Within r2SCAN, VMnP (P-62m) is found to have an unscreened intraband plasma energy of 2.20 eV, a lowest plasmon energy of 22.27 eV, a plasmonic FOM (−Re ε/Im ε) at 633 nm of 0.09, an opaque-surface solar absorptance α_sol of 40 %, a T_lum (film thickness 10 nm) of 20 % and an average imaginary part of the interband relative permittivity (800–2500 nm) of 49. Within r2SCAN, FeIr4 (I4/m) is found to have a mean formation energy of a set of vacancies of 1.96 eV. Within HSE06, SrInAlS₄ (Cmcm) is found to have a calculated band gap of 2.59 eV. MgBeO₂ (Cm) was studied in PBEsol, where its incompressibility equals 149 GPa. Within r2SCAN, Hf₂NbZn (P4/mmm) is found to have a C_abs/V of a small sphere in water (400–700 nm) of 14 μm²/μm³ and a C_abs/V of a small sphere in water (700–1350 nm) of 4.3 μm²/μm³. Within r2SCAN+rVV10, C₄H₁₂Cl₄N₂Pt (Cmce) is found to have an E above hull of 103 meV/atom, a cohesive energy E_c of 3.89 eV per atom, a density of 2.72 g/cc and a formation energy with SOC of -0.414 eV per atom. S on Ge's site in In2GeS4 (Pnma) (in the growth that favours it most) was studied in r2SCAN with HSE06 band edges (remark: further charges may be stable), where its formation energy in the +2 charge state with the Fermi level at the valence band maximum equals 1.64 eV, its formation energy in the +1 charge state with the Fermi level at the valence band maximum equals 2.27 eV and its formation energy in the 0 charge state with the Fermi level at the valence band maximum equals 1.98 eV. Within r2SCAN, BaMnBiF (P4/nmm) is found to have an atomic volume of 25.6 Å³/atom. Within r2SCAN with spin–orbit coupling, CsH₂BrF₈ (C2/m) is found to have a spin splitting of the valence band of 0.00 meV, a VB spin-splitting coefficient α of 0.00 eV Å, a spin splitting of the conduction band of 0.00 meV and a spin-splitting parameter α of the conduction band of 0.00 eV Å. Within r2SCAN, MgIrTaO6 (P42nm) (at 300 K) is found to have a lattice contribution to the thermal conductivity along a within one grain of size 100 nm of 5.7 W/mK, a κ_L along b in a single 100 nm grain of 5.7 W/mK and a lattice thermal conductivity along the c axis within a single 100 nm grain of 4.6 W/mK. Within r2SCAN shifted to the HSE06 gap, Tl₂Ca₃O₆ (Pbam) is found to have a calculated E_onset − E_g of 0.67 eV, a direct absorption edge (α = 10 μm⁻¹) of 3.16 eV, an α_direct at λ = 589 nm of 0.17 per μm and an ideal solar cell efficiency for a 0.5 μm thick absorber with direct absorption only of 11.9 %. Within PBEsol, TiW₂Ga₃ (Cmmm) is found to have an atomic volume of 15.0 Å³/atom. Cr₂ZrTaO₈ (Cmmm) was studied in r2SCAN+U, where its T_lum (film thickness 10 nm) equals 91 %, its width of the hyperbolic region equals 0.00 eV and its average imaginary part of the interband relative permittivity (800–2500 nm) equals 2.0. Ir₃Ti on a-HfO₂ was studied in r2SCAN (remark: a learned potential made the glass; this method failed a lab check: effective work function on HfO₂), where its effective metal work function equals 4.42 eV. Within r2SCAN, BaIn2(P2O7)2 (C2/c) (at 600 K) is found to have a lattice contribution to the thermal conductivity along a within one grain of size 100 nm of 1.1 W/mK, a κ_L along b in a single 100 nm grain of 0.70 W/mK and a lattice thermal conductivity along the c axis within a single 100 nm grain of 0.99 W/mK. Within PBEsol, Sr₂CoVO₆ (Fm3̄m) is found to have a ΔE_f of -2.44 eV per atom. MgZr₉In₂ (P4/mmm) was studied in r2SCAN, where its calculated band gap equals 0.00 eV. Within r2SCAN, Ba4Zn3F14 (P-62m) (remark: signs depend on the cell's orientation) is found to have a SHG coefficient d11 of -0.26 pm/V. InAlP2 (P-4m2) (+1.5% biaxial strain in the (100) plane) was studied in r2SCAN, where its frequency of the lowest Γ-point optical mode (negative values denote imaginary frequencies) equals 64.74 1/cm, its average ε_∞ equals 8.448 and its orientationally averaged refractive index in the long-wavelength limit equals 2.906. Measurements on InAlP2 (alloy, F-43m) find a refractive index of 2.9251 (film, at 1735.21 nm, spectroscopic ellipsometry at 1.735 µm). TmP5 (P21/m) was studied in r2SCAN, where its ε(0) equals 13.7. Within r2SCAN, La₂W₃O₁₂ (C2/c) (temp. 300 K) is found to have a frequency ω at which the normalized cumulative κ_L reaches 50% of 39 1/cm and a frequency ω at which the normalized cumulative κ_L reaches 90% of 256 1/cm. PdSbO₄ (P2/c) was studied in r2SCAN, where its conduction-band density-of-states effective mass equals 6.9 m_e, its effective density of states for electrons at room temperature equals 4.6e+20 per cm³, its splitting between the lowest CB and the next like-spin CB equals 0.23 eV, its effective mass of holes equals 2.1 m_e, its density of states effective mass of holes equals 3.7 m_e and its valence-band effective DOS at room temperature equals 1.8e+20 per cm³. Ag₂HfTeO₆ (R3) was studied in r2SCAN shifted to the HSE06 gap, where its long-wavelength refractive index equals 2.03, its optical dielectric constant equals 4.11, its index of refraction at 589 nm equals 2.10, its long-wavelength birefringence equals 0.033, its refractive-index anisotropy at 589 nm equals 0.040 and its direct absorption edge (α = 1 μm⁻¹) equals 2.87 eV. Within PBEsol, TiHfN₂ (R3̄m) (pressurized to 4 GPa) is found to have a density of states within about 0.2 eV of the Fermi energy of 0.380 states/eV per atom and a mean Fermi speed of 6.780 10⁵ m/s. Within r2SCAN+rVV10 shifted to the HSE06 gap, NbOF₃ (Cmcm) is found to have a refractive index along the a axis at 589 nm of 1.82, a RI at 589 nm (along b) of 1.86 and an index of refraction along c at a wavelength of 589 nm of 2.00. Within r2SCAN, CaMg2F6 (C2/m) is found to have a shear elastic modulus of 35 GPa and a modulus of elasticity in tension of 90 GPa. Within HSE06, PrH₂I (R3̄m) (remark: 4f levels left out) is found to have a calculated band gap of 2.41 eV. Within HSE06, the (001) facet of BaCa(O₂)₂ (P1̄) (top layer a half layer of O, then Ba, from the bulk band edges) is found to have a surface ionisation energy of 4.21 eV. NbNi₄ (Imma) was studied in r2SCAN, where its mean Bader charge on niobium atoms equals 1.31 e and its mean Bader charge on nickel atoms equals -0.33 e. Within r2SCAN, Sr₅YIn₆ (Immm) is found to have an unscreened intraband plasma energy of 3.60 eV, a minimum unscreened ħω_p over polarizations of 3.10 eV, a lowest plasmon energy of 10.27 eV, a plasmonic FOM (−Re ε/Im ε) at 633 nm of 0.40, an opaque-surface solar absorptance α_sol of 37 % and a T_lum (film thickness 10 nm) of 29 %. Sc₇SbS₅ (Cmcm) was studied in r2SCAN, where its mean Bader charge on scandium atoms equals 1.48 e, its mean Bader charge on antimony atoms equals -2.05 e and its mean Bader charge on sulfur atoms equals -1.66 e. CsK₂Sb (Fm3̄m) was studied in r2SCAN with spin–orbit coupling, where its Seebeck coefficient at zero doping and 900 K with 1/τ(E) ∝ DOS(E) equals -893 uV/K.